{"formula": "cubic Cu3 Pt1", "sg": "Pm3̄m", "xc": "MEAM (force field)", "average volume per atom [Å³/atom]": 12.7}
{"formula": "TcO3·H2O", "sg": "Cm", "xc": "r²SCAN", "density [g/cc]": 3.65, "E_compound − E_competing phases [meV/atom]": 73, "crystal binding energy relative to isolated atoms [eV atom⁻¹]": 4.40}
{"formula": "CeYSc2O6", "sg": "Pmn21", "xc": "r2SCAN+U", "remark": "the magnetic order is undecided", "ferromagnetic stabilization energy relative to the lowest competing magnetic order [meV per magnetic atom]": 0.0}
{"formula": "half-Heusler LiMgSb", "sg": "F-43m", "xc": "r²SCAN", "formation energy from the elements [eV atom⁻¹]": -0.49}
{"formula": "tetragonal Co1 Dy1 In5", "sg": "P4/mmm", "xc": "r²SCAN", "formation energy from the elements [eV atom⁻¹]": -0.31}
{"formula": "tetragonal Cu1 Mn1 O2", "sg": "P4₂/mmc", "xc": "r2SCAN+U", "average volume per atom [Å³/atom]": 12.0, "experiment": "Cu1 Mn1 O2 (C2/m): volume = 11.38 Å³/atom (diffraction)"}
{"formula": "cubic O8 Si1 Sn6", "sg": "F4̄3m", "xc": "G0W0 with spin-orbit coupling", "calculated band gap [eV]": 2.88}
{"formula": "monoclinic Au2 Cu3 O6", "sg": "C2", "xc": "r²SCAN", "density [g/cc]": 8.12, "E_compound − E_competing phases [meV/atom]": 70, "crystal binding energy relative to isolated atoms [eV atom⁻¹]": 3.66}
{"formula": "NaMgH3", "sg": "R-3c", "xc": "r²SCAN", "total magnetic moment per atom [μB per atom]": 0.00}
{"formula": "orthorhombic B2 Ir2 Tb1", "sg": "Fddd", "xc": "r²SCAN", "density [g/cc]": 12.88, "E_compound − E_competing phases [meV/atom]": -31, "D(E_F) [per eV per atom]": 0.41}
{"formula": "HfAl2B6", "sg": "P6/mmm", "case": "wavelength: 555, thickness: 10", "xc": "PBEsol, from the optical spectrum", "Drude plasma frequency [eV]": 5.84}
{"formula": "PbTa2O6", "sg": "P4/m", "xc": "HSE06", "total magnetic moment per atom [μB per atom]": 0.00}